Compound  Space group  Case  Theory  Remark  Result  expt.
La2CuZn2  C2/m  -  r²SCAN  -  energy above hull 18 meV/atom; cohesive energy 3.23 eV/atom; states at Fermi level 0.72 per eV per atom; unenhanced Sommerfeld coefficient 8.50 mJ/(mol K²); density 6.77 g/cm³  -
Ta5VSe4  Cmmm  -  PBEsol+DMFT  -  electronic heat capacity coefficient γ 8.77 mJ/(mol K²)  -
Hf4NbGe4  Pnma  element: Ge  PBEsol, harmonic, at constant volume  -  harmonic heat capacity at 298 K by PBEsol 211.5 J/(mol K)  -
TbMgNi  Cmcm  -  r²SCAN  -  energy above hull 0.0 meV/atom; states at Fermi level 0.64 per eV per atom; unenhanced Sommerfeld coefficient 4.53 mJ/(mol K²); density 6.33 g/cm³  -
ZnMn2O6  P-31m  -  r²SCAN+U  -  vibrational entropy (50 K) 8.1 J/(mol K); vibrational entropy (100 K) 35.1 J/(mol K); vibrational entropy (200 K) 100.8 J/(mol K); vibrational entropy (298 K) 161.1 J/(mol K); vibrational entropy (600 K) 296.1 J/(mol K); vibrational entropy (1000 K) 405.0 J/(mol K)  -
amorphous iron-tantalum-chromium (61 at.% Fe, 20 at.% Ta and 19 at.% Cr)  -  -  r²SCAN  a learned potential made the glass; some cells are partly ordered  vibrational entropy at 300 K 3.80 k_B per atom; zero-point energy 34.1 meV/atom  -
chalcopyrite Ga0.5Al0.5P  -  -  r²SCAN  -  vibrational entropy (50 K) 3.0 J/(mol K); vibrational entropy (100 K) 11.6 J/(mol K); vibrational entropy (200 K) 30.4 J/(mol K); vibrational entropy (298 K) 45.8 J/(mol K); vibrational entropy (600 K) 77.6 J/(mol K); vibrational entropy (1000 K) 102.4 J/(mol K)  -
ScS  P-6m2  spin-orbit: if heavy  r²SCAN with the coupling to phonons  -  Sommerfeld coefficient γ in r2SCAN, with any correction for spin-orbit coupling 3.78 mJ/(mol K²)  ScS (Fm-3m): Sommerfeld coefficient = 5.16 mJ/(mol K²) (below 9 K, from the specific heat, on a polycrystal)